Simulation summary

At the r2SCAN+U level, AgMo3O10 [Pnna] shows a volume of 20.3 Å³ per atom.
At the r²SCAN level, CuFe5N4 [Cmc21] shows a volume of 11.0 Å³ per atom.
According to r²SCAN, Ca2AgGe2 [P4/mbm] has a volume of 23.0 Å³ per atom.
At the r²SCAN level, Ta6CoAl2 [P-62m] shows a volume of 16.6 Å³ per atom.
According to r²SCAN, MgAg2Sn [P4/mmm] has a volume of 19.4 Å³ per atom.
At the r²SCAN level, Cu2HgSiO4 [Pmn21] shows a volume of 12.0 Å³ per atom.
At the GGA-PBEsol level, ZnSe [R3m] (under biaxial strain of -2% in the (0001) plane) shows a volume of 21.7 Å³ per atom. In experiments on unstrained ZnSe (F-43m), the volume is 22.76 Å³/atom (diffraction).
At the r²SCAN level, CaIrAl4As2 [R-3m] shows a volume of 20.1 Å³ per atom.
According to r²SCAN, CaIrAg [Imma] has a volume of 19.3 Å³ per atom.
At the r²SCAN level, Mg2TiPd3 [Cmmm] shows a volume of 15.8 Å³ per atom.
According to r2SCAN+rVV10, KSbS2 [C2/c] has a volume of 28.6 Å³ per atom.
At the r²SCAN level, Cu3O4 [P21/c] shows a volume of 10.1 Å³ per atom.
At the r2SCAN+SOC level, Nb2TiWC4 [P3m1] shows a volume of 12.7 Å³ per atom.
According to GGA-PBEsol, HfNbMo2N4 [P2/m] has a volume of 10.4 Å³ per atom.
At the r²SCAN level, Ca3ZnON2 [P4/mmm] shows a volume of 15.3 Å³ per atom.
At the r2SCAN+rVV10 level, Pb5Sn3Br16 [Cm] shows a volume of 36.2 Å³ per atom.
At the r2SCAN+D4 level, Rb2NaBi [P63/mmc] shows a volume of 43.2 Å³ per atom.
At the r2SCAN+D3(BJ) level, TiSn3S6Te2 [P3m1] shows a volume of 24.2 Å³ per atom.
At the GGA-PBEsol level, ZrV2N [Cmmm] (pressurized to 10 GPa) shows a volume of 12.4 Å³ per atom.
At the r²SCAN level, BaRh12B6 [R-3m] shows a volume of 12.8 Å³ per atom.
According to r²SCAN, KTl3Bi2O2(BO3)2 [P1] has a volume of 18.1 Å³ per atom.
According to r²SCAN, rutile VO2 (spin-paired calculation) has a volume of 9.6 Å³ per atom. As measured, VO2 (P42/mnm) has a volume of 9.77 Å³/atom (diffraction).
At the r2SCAN+rVV10 level, ordered Mg0.5Hg0.5Se [Pmn21] shows a volume of 27.5 Å³ per atom.
At the r²SCAN level, Ta3Pd2 [I4/mmm] shows a volume of 16.7 Å³ per atom.